According to DFT-r2SCAN, Ge substituting for Al in MoAl (Fd-3m) (1 in 16) has a unit-cell parameter a of 6.198 Å, an average of the 8 shortest interatomic distances from the doping site of 2.695 Å and a per-atom volume change ΔV/V0 of -0.047 %.
At the DFT-r2SCAN level, the Ti-Rh compound TiRh2 (Cmmm) (-0.5% biaxial strain in the (001) plane) shows a unit-cell parameter a of 3.824 Å, a unit-cell parameter b of 11.86 Å, a unit-cell parameter c of 3.746 Å, a mass per unit volume of 9.917 g cm⁻³, a mean nearest-neighbor separation of 2.637 Å and a smallest first-neighbour distance of rhodium of 2.607 Å.
According to r²SCAN+D3(BJ), rhodium incorporated on the gallium sublattice (Rh_Ga) (site 1 of 2) in gamma-gallium selenide (1 in 14) has a unit-cell parameter a of 3.774 Å, a unit-cell parameter c of 23.74 Å, an average of the 4 shortest interatomic distances from the doping site of 2.424 Å and a per-atom volume change ΔV/V0 of -0.523 %.
At the DFT-r2SCAN level, Sr3InCrO6 (strontium indium chromium oxide) (R-3c) (remark: not the ground state) shows a unit-cell parameter a of 9.688 Å and a unit-cell parameter c of 11.17 Å.
In experiments on YbVO4 (I41/amd), a = 7.043, c = 6.247 Å (powder). According to DFT-HSE06, ytterbium orthovanadate (I41/amd) has a unit-cell parameter a of 7.053 Å and a unit-cell parameter c of 6.224 Å.
According to DFT-PBEsol, ErPdAsP (P4/nmm) has a unit-cell parameter a of 3.891 Å, a unit-cell parameter c of 9.467 Å, a mass per unit volume of 8.793 g cm⁻³, a mean nearest-neighbor separation of 2.648 Å and an average bond length from Er to its 12 closest atoms of 3.017 Å.
According to r²SCAN+rVV10, Al2AsIn4N5 (P3m1) has a unit-cell parameter a of 3.308 Å, a unit-cell parameter c of 19.58 Å, a mass per unit volume of 5.889 g cm⁻³ and a mean nearest-neighbor separation of 2.065 Å.
In the lab, ZrGeO4 (I41/amd) shows a = 6.694, c = 6.265 Å (powder, X-ray diffraction). According to DFT-PBEsol, zirconium germanate (I41/amd) has a unit-cell parameter a of 6.707 Å, a unit-cell parameter c of 6.265 Å, a mass per unit volume of 5.370 g cm⁻³ and a mean nearest-neighbor separation of 1.813 Å.
At the DFT-PBEsol level, Mo substituting for Ti in Heusler TiCo2Sn (Fm-3m) (12.5% Mo) shows a unit-cell parameter a of 6.009 Å, an average of the 8 shortest interatomic distances from the doping site of 2.598 Å and a per-atom volume change ΔV/V0 of 0.258 %.
At the DFT-r2SCAN level, Cu7S5SeTe (R3m) (at 9 GPa) shows a unit-cell parameter a of 3.523 Å, a unit-cell parameter c of 66.24 Å, a mass per unit volume of 5.679 g cm⁻³, a mean nearest-neighbor separation of 2.198 Å, a smallest first-neighbour distance of tellurium of 2.488 Å and a distance from tellurium to the furthest atom in its first coordination sphere of 2.488 Å.
In the lab, CdSe (P63mc) shows a = 4.3, c = 7.007 Å (wurtzite). According to DFT (LDA), wurtzite CdSe (P63mc) has a unit-cell parameter a of 4.249 Å and a unit-cell parameter c of 6.939 Å.
According to r²SCAN+D3(BJ), V3S2 (vanadium sulfide) (I4/mmm) (at 1.5 GPa) has a unit-cell parameter a of 3.067 Å, a unit-cell parameter c of 14.85 Å, a mass per unit volume of 5.161 g cm⁻³, a mean nearest-neighbor separation of 2.384 Å, a smallest first-neighbour distance of sulfur of 2.372 Å and a distance from sulfur to the furthest atom in its first coordination sphere of 2.430 Å.
Measurements on FeWO4 (P2/c) find a = 4.742, b = 5.716, c = 4.971 Å (single crystal, 300 K, single-crystal XRD, on the paper's own axes). According to optB88-vdW, ferberite (iron tungstate) has a unit-cell parameter a of 4.683 Å, a unit-cell parameter b of 5.708 Å, a unit-cell parameter c of 4.971 Å and a unit-cell angle β of 89.32 deg.
According to r²SCAN+rVV10, TiZrTaSe6 (titanium zirconium tantalum selenide) (P3m1) (-1.5% biaxial strain in the (0001) plane) has a unit-cell parameter a of 3.555 Å, a unit-cell parameter c of 18.64 Å, a mass per unit volume of 6.462 g cm⁻³, a mean nearest-neighbor separation of 2.602 Å, a smallest first-neighbour distance of tantalum of 2.605 Å and a distance from tantalum to the furthest atom in its first coordination sphere of 2.606 Å.
When C4O2S4 (P21/c) is measured, a = 3.932, b = 10.886, c = 8.3 Å (on the paper's own axes). At the HSE06+D3 level, C4O2S4 (P21/c) (at 1.5 GPa) shows a unit-cell parameter a of 3.801 Å, a unit-cell parameter b of 10.56 Å, a unit-cell parameter c of 8.046 Å, a mass per unit volume of 2.190 g cm⁻³, a mean nearest-neighbor separation of 1.441 Å and a smallest first-neighbour distance of oxygen of 1.211 Å.
According to DFT-r2SCAN, Ti3MoIr2 (Cmmm) has a unit-cell parameter a of 4.399 Å, a unit-cell parameter b of 13.15 Å, a unit-cell parameter c of 3.104 Å, a mass per unit volume of 11.54 g cm⁻³, a mean nearest-neighbor separation of 2.670 Å and a smallest first-neighbour distance of titanium of 2.649 Å.
At the DFT-r2SCAN level, Cs2PbO2 (cesium lead oxide) (P-1) shows a unit-cell parameter a of 7.873 Å, a unit-cell parameter b of 8.144 Å, a unit-cell parameter c of 10.96 Å, a mass per unit volume of 5.793 g cm⁻³, a mean nearest-neighbor separation of 2.477 Å and a smallest first-neighbour distance of oxygen of 2.124 Å.
According to r²SCAN+D3(BJ), tin incorporated on the aluminum sublattice (Sn_Al) in Mg2Al2Se5 (magnesium aluminum selenide) (P-3m1) (1 in 8) has a unit-cell parameter a of 3.895 Å, a unit-cell parameter c of 16.03 Å, an average of the 4 shortest interatomic distances from the doping site of 2.668 Å and a per-atom volume change ΔV/V0 of 2.105 %.
Experiment gives GeSe3 (amorphous) a density of 4.355 g/cm³ (293 K). According to r²SCAN+rVV10, GeSe3 (P21/m) has a unit-cell parameter a of 5.649 Å, a unit-cell parameter b of 3.915 Å, a unit-cell parameter c of 9.348 Å, a mass per unit volume of 5.198 g cm⁻³, a mean nearest-neighbor separation of 2.406 Å and a ∠(a, c) of the conventional cell of 106.9 deg.
In the lab, La3NbO7 (Pnma) shows a = 7.747, b = 11.149, c = 7.611 Å (diffraction, on the paper's own axes). According to DFT-r2SCAN, weberite-type La3NbO7 (Pnma) (+2.4% biaxial strain in the (100) plane) has a unit-cell parameter a of 7.632 Å, a unit-cell parameter b of 11.44 Å, a unit-cell parameter c of 7.869 Å, a mass per unit volume of 6.010 g cm⁻³, a mean nearest-neighbor separation of 2.180 Å and a smallest first-neighbour distance of oxygen of 1.929 Å.
At the DFT-r2SCAN level, BePbSb2 (I-42d) shows a unit-cell parameter a of 6.155 Å, a unit-cell parameter c of 12.39 Å, a mass per unit volume of 6.504 g cm⁻³, a mean nearest-neighbor separation of 2.578 Å, a smallest first-neighbour distance of antimony of 2.464 Å and a distance from antimony to the furthest atom in its first coordination sphere of 2.464 Å.
According to DFT-r2SCAN, the Au-In compound Au3In (I4/mmm) has a unit-cell parameter a of 4.177 Å, a unit-cell parameter c of 8.437 Å, a mass per unit volume of 15.92 g cm⁻³ and a mean nearest-neighbor separation of 2.953 Å.
At the DFT-r2SCAN level, Ba5Bi4 (Cmce) (at 2 GPa) shows a unit-cell parameter a of 17.75 Å, a unit-cell parameter b of 9.078 Å, a unit-cell parameter c of 9.118 Å, a mass per unit volume of 6.882 g cm⁻³, a mean nearest-neighbor separation of 3.398 Å and a smallest first-neighbour distance of bismuth of 3.045 Å.
According to DFT-r2SCAN, CdInAlSe3Te (P1) has a unit-cell parameter a of 5.887 Å, a unit-cell parameter b of 5.966 Å, a unit-cell parameter c of 7.098 Å, a mass per unit volume of 5.014 g cm⁻³ and a mean nearest-neighbor separation of 2.506 Å.
Experiment gives Cu2GeS3 (Cc) a = 5.3 Å (on the paper's own axes). Experiment gives unstrained Cu2GeS3 (monoclinic, Cc) a density of 4.413 g/cm³ (calculated from X-ray cell). According to DFT-r2SCAN, monoclinic Cu2GeS3 (Cc) (+0.75% biaxial strain in the (001) plane) has a unit-cell parameter a of 6.471 Å, a unit-cell parameter b of 11.29 Å, a unit-cell parameter c of 6.420 Å, a mass per unit volume of 4.437 g cm⁻³, a mean nearest-neighbor separation of 2.255 Å and a smallest first-neighbour distance of germanium of 2.217 Å.
Experiment gives CdSc2S4 (Fd-3m) a = 10.733 Å (spinel). According to HSEsol, CdSc2S4 (Fd-3m) has a unit-cell parameter a of 10.673 Å.
Measurements on GaN (hexagonal, P63mc) at ambient pressure find a density of 6.1 g/cm³ (293 K). At the DFT-r2SCAN level, gallium nitride (P42/mnm) (at 4 GPa) shows a unit-cell parameter a of 5.433 Å, a unit-cell parameter c of 3.174 Å, a mass per unit volume of 5.935 g cm⁻³, a mean nearest-neighbor separation of 1.907 Å, a smallest first-neighbour distance of gallium of 1.907 Å and a distance from gallium to the furthest atom in its first coordination sphere of 1.970 Å.
At the DFT-PBEsol level, CoIr2MoSi3Ti2 (Amm2) shows a unit-cell parameter a of 3.725 Å, a unit-cell parameter b of 10.63 Å, a unit-cell parameter c of 6.192 Å, a mass per unit volume of 9.744 g cm⁻³ and a mean nearest-neighbor separation of 2.418 Å.
According to DFT-r2SCAN, gallium incorporated on the aluminum sublattice (Ga_Al) in antiperovskite AlLa3N (1 in 8) has a unit-cell parameter a of 5.098 Å, an average of the 12 shortest interatomic distances from the doping site of 3.599 Å and a per-atom volume change ΔV/V0 of -0.224 %.
At the HSE06+D3 level, a nanosheet of HNbS2 (two layers, parallel, S over S) shows a unit-cell parameter a of 3.297 Å, an out-of-plane distance between the outermost atoms of 10.12 Å and a center-to-center interlayer distance of 6.877 Å.
According to DFT-PBEsol, the Mn-Co-Ni compound MnCoNi6 (Pmm2) (-0.75% uniaxial strain along [001]) has a unit-cell parameter a of 4.015 Å, a unit-cell parameter b of 4.950 Å, a unit-cell parameter c of 4.256 Å, a mass per unit volume of 9.150 g cm⁻³, a mean nearest-neighbor separation of 2.439 Å and a smallest first-neighbour distance of cobalt of 2.443 Å.
At the DFT-HSE06 level, vanadium incorporated on the niobium sublattice in wolframite-type scandium niobate (P2/c) (25% V) shows a unit-cell parameter a of 4.778 Å, a unit-cell parameter b of 5.645 Å, a unit-cell parameter c of 5.033 Å, an average of the 6 shortest interatomic distances from the doping site of 1.905 Å and a per-atom volume change ΔV/V0 of -2.160 %.